Computed values

Within DFT-r2SCAN, InAu8Sb2 in P-1 is found to have a formation energy per atom of -0.01 eV per atom. Cu3Mg2Ba in P4/mmm was studied in r2SCAN+rVV10, where its formation energy per atom equals 0.10 eV per atom. Within DFT-r2SCAN, Mn3Si in Pmmn is found to have a formation energy per atom of -0.23 eV per atom. Experiment gives Mn3Si (Fm-3m) a formation enthalpy of -137 kJ/mol (298 K). Within r2SCANh, WMg2O5 in Cmcm is found to have a formation energy per atom of -2.65 eV per atom. BaTl4Sb2 in C2/m was studied in AM05 (remark: doubtful: it includes the strain energy of another functional's geometry), where its formation energy per atom equals -0.24 eV per atom. Within r2SCAN+rVV10, SnSc2Te5 in C2/m is found to have a formation energy per atom of -0.93 eV per atom. AsSeI in P21/c was studied in rVV10, where its formation energy per atom equals -0.17 eV per atom. Within DFT-r2SCAN, MnTi2Sc in Pmmn is found to have a formation energy per atom of -0.04 eV per atom. Nb3Te4 in P63/m was studied in r2SCAN+rVV10, where its formation energy per atom equals -0.56 eV per atom. Within DFT-r2SCAN, CrMnK3O8 in R3m is found to have a formation energy per atom of -1.88 eV per atom. Within HSE06+D3, monoclinic GaTe in C2/m is found to have a formation energy per atom of -0.40 eV per atom. Experimentally, GaTe (C2/m) has a formation enthalpy of -78.8 kJ/mol, or -0.40835 eV/atom (298 K, calorimetry). Within DFT-r2SCAN, Ti4ZrO10 in P-3m1 (remark: doubtful: it includes the strain energy of another functional's geometry) is found to have a formation energy per atom of -3.20 eV per atom. Within r2SCAN+rVV10, La8GeBi3Te4 in R-3m is found to have a formation energy per atom of -1.58 eV per atom. Within DFT-r2SCAN, RuWHf in Pmma is found to have a formation energy per atom of -0.47 eV per atom. Within DFT-r2SCAN, AuPdFe2 in P4/mmm is found to have a formation energy per atom of -0.03 eV per atom. Within DFT-r2SCAN, cubic YOF in F-43m is found to have a formation energy per atom of -4.16 eV per atom. When YOF (R-3m) is measured, the formation enthalpy is -1235 kJ/mol (powder, 298 K, oxide melt drop solution calorimetry). IrCo3Ge4 in C2/m was studied in SevenNet-0 (machine-learned potential), where its formation energy per atom equals -0.27 eV per atom. Pd2CaSrP2 in Pmm2 was studied in MACE-MPA-0 (machine-learned potential), where its formation energy per atom equals -1.02 eV per atom. Within r2SCAN+U, Ba4Fe3O10 in I4/mmm is found to have a formation energy per atom of -2.28 eV per atom. Au4Ag3Pd4 in Immm was studied in DFT-r2SCAN, where its formation energy per atom equals -0.08 eV per atom. SnZrS2Se2 in C2/m was studied in DFT (LDA), where its formation energy per atom equals -0.98 eV per atom. Nd2Ge3Te5Se5 in Pmn21 was studied in vdW-DF3-opt2, where its formation energy per atom equals -0.70 eV per atom. Within DFT-r2SCAN, La8InGa2 in Immm is found to have a formation energy per atom of -0.34 eV per atom. rhombohedral GeSe was studied in r2SCAN+rVV10, where its formation energy per atom equals -0.19 eV per atom. In experiments on GeSe (Pnma), the formation enthalpy is -50.3 kJ/mol, or -0.261 eV/atom (298.15 K, fluorine combustion calorimetry). Sn3Hg3Th2 in Pmmm was studied in DFT-r2SCAN, where its formation energy per atom equals -0.40 eV per atom. Cu4SrGe3 in P4/mmm was studied in SCAN+rVV10 (remark: doubtful: it includes the strain energy of another functional's geometry), where its formation energy per atom equals -0.24 eV per atom. Within r2SCAN+SOC, Mg2CdHg4Se7 in R3m (remark: doubtful: it includes the strain energy of another functional's geometry) is found to have a formation energy per atom of -0.68 eV per atom. Within r2SCAN+U, LaCeMo2O8 in I-4 is found to have a formation energy per atom of -2.85 eV per atom. Within DFT-r2SCAN, YCa4Se5 in I4/mmm is found to have a formation energy per atom of -2.25 eV per atom. Within DFT-r2SCAN, Nb3HfCa4N8 in R-3m is found to have a formation energy per atom of -1.48 eV per atom.